Reported measurements

CuH4C3N2O (Pbca, Z = 8, 298 K, diffraction) was studied experimentally, and its unit cell volume equals 861.7 Å³.
As measured, NdZnAsO (P4/nmm, Z = 2, powder) is found to have a unit cell volume of 145.3 Å³.
As measured, TcBi3O8 (P213, Z = 8, 295 K, diffraction) is found to have a unit cell volume of 1556 Å³.
ZnH2O2 (P212121, 20 atoms per cell, 50 K, diffraction) was studied experimentally, and its unit cell volume equals 213.1 Å³.
As measured, NdBRh3 (Pm-3m, Z = 1, diffraction) is found to have a unit cell volume of 74.62 Å³.
CdGeAs2 (I-42d, 16 atoms per cell, 298 K, X-ray diffraction) was studied experimentally, and its unit cell volume equals 396.2 Å³.
As measured, Cs2CuBr4 (Pnma, Z = 4, powder XRD) is found to have a unit cell volume of 1045 Å³.
As measured, YBi (Fm-3m, 8 atoms per cell) is found to have a unit cell volume of 245.4 Å³.
As measured, Ba3Sn5 (Cmcm, 32 atoms per cell) is found to have a unit cell volume of 1104 Å³.
Ba4Ti13O30 (Cmce, 188 atoms per cell, diffraction) was studied experimentally, and its unit cell volume equals 2364 Å³.
ErH10C5N3O8 (P212121, 108 atoms per cell, 290 K, diffraction) was studied experimentally, and its unit cell volume equals 1084 Å³.
As measured, Cs3Bi2Br9 (P-3m1, Z = 1, diffraction) is found to have a unit cell volume of 543.1 Å³.
As measured, C5H6AgClN4O6 (P-1, 46 atoms per cell, 295 K, diffraction) is found to have a unit cell volume of 507 Å³.
As measured, BeI2 (I41/acd, 96 atoms per cell, diffraction) is found to have a unit cell volume of 3169 Å³.
As measured, AlSc2 (Ni2In type, P63/mmc, Z = 2, powder, X-ray diffraction) is found to have a unit cell volume of 127.6 Å³.
BaCO3 (Pnma, Z = 4, diffraction) was studied experimentally, and its unit cell volume equals 303.8 Å³.
As measured, ZnS (wurtzite, P63mc, 4 atoms per cell) is found to have a unit cell volume of 78.32 Å³.
As measured, MnSb (NiAs type, P63/mmc, Z = 2, 298 K) is found to have a unit cell volume of 85.93 Å³.
ZrTe5 (orthorhombic Cmcm, Cmcm, 24 atoms per cell, earlier experimental structure determination) was studied experimentally, and its unit cell volume equals 791.8 Å³.
LiCa10MgSb9 (P42/mnm, Z = 4, diffraction) was studied experimentally, and its unit cell volume equals 2419 Å³.
As measured, TiTe3O8 (Ia-3, Z = 8, diffraction) is found to have a unit cell volume of 1318 Å³.
LaF3 (P-3c1, Z = 6, single crystal) was studied experimentally, and its unit cell volume equals 328.5 Å³.
NaLaSe2 (α-NaFeO2 type, R-3m, 12 atoms per cell, hexagonal axes) was studied experimentally, and its unit cell volume equals 340.4 Å³.
As measured, HoGa2 (P6/mmm, 3 atoms per cell, diffraction) is found to have a unit cell volume of 61.54 Å³.
YbPd3 (Pm-3m, Z = 1, diffraction) was studied experimentally, and its unit cell volume equals 68.17 Å³.
As measured, YBaCuFeO5 (P4mm, Z = 1) is found to have a unit cell volume of 114.5 Å³.
As measured, LiCrS2 (P-3m1, 4 atoms per cell, diffraction) is found to have a unit cell volume of 62.27 Å³.
KCr4O8 (I4/m, Z = 2) was studied experimentally, and its unit cell volume equals 279.1 Å³.
As measured, Ho5Re2O12 (C2/m, 38 atoms per cell, diffraction) is found to have a unit cell volume of 496.8 Å³.
LaAl2 (Cu2Mg type (C15), Fd-3m, 24 atoms per cell) was studied experimentally, and its unit cell volume equals 535.4 Å³.
CsAlAgF6 (Pnma, Z = 4, diffraction) was studied experimentally, and its unit cell volume equals 553.2 Å³.
Na4CaP6O18 (C2/c, Z = 4, 293 K, diffraction) was studied experimentally, and its unit cell volume equals 1486 Å³.